First-principles data

Formula  Symmetry  System  Theory  Calculated band gap [eV]  experimental value
magnesium selenide (MgSe)  P6_3/mmc  -  LDA  1.77  MgSe (zincblende, F-43m): band gap 4.0 eV
CdLaY  Cmcm  -  revTPSS  0.00  -
CaZnO2  P4/mmm  -  r2SCAN+rVV10  0.00  -
α-boron  -  5 GPa  PBEsol  1.21  B (phase not stated) at ambient pressure: band gap 1.56 eV (indirect, extrapolated to 0 K, optical absorption)
FeCuSi  Cmcm  16 GPa  LDA  0.00  -
UNi4Zn  F-43m  -  HSE06  0.00  -
ottemannite tin sesquisulfide  -  -  DD-r2SCANH with spin-orbit coupling  1.38  band gap 1.1 eV (single crystal, XPS and inverse photoemission)
Pb6SiO8  F-43m  -  WC  2.09  -